When NbAg<sub>4</sub> (I4/m) (-3% (001) biaxial strain) is calculated with HISS, the cell volume per atom is 17.1 Å3/atom.

We ran r2SCAN meta-GGA on Y<sub>2</sub>Pd<sub>4</sub>AlSn (P-3m1) and found that its cell volume per atom is 19.5 Å3/atom.

When FeIr<sub>2</sub>Al<sub>3</sub> (P4/mmm) is calculated with r2SCAN meta-GGA, the cell volume per atom is 12.7 Å3/atom.

When HfTi<sub>2</sub>Bi (P4/mmm) is calculated with r2SCAN meta-GGA, the cell volume per atom is 20.2 Å3/atom.

When K<sub>3</sub>Cu<sub>5</sub>Te<sub>4</sub> (P-3m1) is calculated with HSE06+D3, the cell volume per atom is 26.2 Å3/atom.

When ScZr<sub>3</sub>Rh<sub>4</sub> (Pmmm) is calculated with r2SCAN meta-GGA, the cell volume per atom is 17.4 Å3/atom.

We ran r2SCAN meta-GGA on Ti<sub>6</sub>InSi (P-6m2) and found that its cell volume per atom is 16.7 Å3/atom.

As measured, Sr3ZnPtO6 (R-3c) has a volume of 13.65 Å³/atom (293 K, diffraction). When Sr<sub>3</sub>ZnPtO<sub>6</sub> (R-3c) is calculated with r2SCAN meta-GGA, the cell volume per atom is 13.6 Å3/atom.

When InAl3As3P (Amm2) is calculated with GFN1-xTB (tight binding), the cell volume per atom is 22.7 Å3/atom.

When Sc<sub>2</sub>ZrC<sub>2</sub>Bi<sub>2</sub> (R-3m) is calculated with r2SCAN+D4, the cell volume per atom is 19.9 Å3/atom.

We ran SevenNet-0 (machine-learned potential) on Hg4CdS3Se2 (I4mm) and found that its cell volume per atom is 23.1 Å3/atom.

We ran HSE06 hybrid DFT on ScTaN<sub>2</sub> (P6<sub>3</sub>/mmc) and found that its cell volume per atom is 10.6 Å3/atom.

When ordered In<sub>0.5</sub>Ga<sub>0.5</sub>As<sub>0.5</sub>P<sub>0.5</sub> (P-4m2) (+1.5% uniaxial strain parallel to [001]) is calculated with HSE06 hybrid DFT, the cell volume per atom is 24.4 Å3/atom.

We ran r2SCAN meta-GGA on Nb3VO8 (Cm) and found that its cell volume per atom is 13.4 Å3/atom.

In the lab, Fe4N (P-43m) shows a volume of 10.89 Å³/atom (diffraction). When γ′-tetrairon mononitride (Pm-3m) is calculated with r2SCAN meta-GGA, the cell volume per atom is 10.9 Å3/atom.

We ran r2SCAN meta-GGA on Sc2O2Se (P-3m1) (-3% uniaxial strain along [0001]) and found that its cell volume per atom is 14.2 Å3/atom.

When Cu<sub>2</sub>Ta<sub>3</sub> (P-3m1) is calculated with EAM (force field), the cell volume per atom is 16.2 Å3/atom.

When La3Al2Sn2 (Immm) is calculated with r2SCAN meta-GGA, the cell volume per atom is 29.4 Å3/atom.

When Y<sub>3</sub>PtO (Cmcm) is calculated with r2SCAN meta-GGA, the cell volume per atom is 20.7 Å3/atom.

When Ni<sub>2</sub>AuZn (I4/mmm) (-1.5% (001) biaxial strain) is calculated with PET-OMat-S (machine-learned potential), the cell volume per atom is 13.2 Å3/atom.

When Tl<sub>2</sub>CeS<sub>2</sub>Br<sub>2</sub> (I4/mmm) is calculated with r2SCAN+rVV10, the cell volume per atom is 32.9 Å3/atom.

When InCuAl<sub>2</sub>O<sub>4</sub> (P-6m2) is calculated with r2SCAN meta-GGA, the cell volume per atom is 10.8 Å3/atom.

As measured, Cr2N (P-31m) has a volume of 9.97 Å³/atom (diffraction). We ran r2SCAN meta-GGA on Cr2N (P-31m) and found that its cell volume per atom is 10.3 Å3/atom.

Measurements on ZrSiS (P4/nmm) find a volume of 16.95 Å³/atom (diffraction). We ran GGA-PBEsol on ZrSiS (zirconium silicon sulfide) (P4/nmm) and found that its cell volume per atom is 16.6 Å3/atom.